| Element | Electron affinity (eV) |
|---|---|
| Hf | 0.18 |
| Cs | 0.47 |
| Gd | 0.21 |
| Yb | unbound |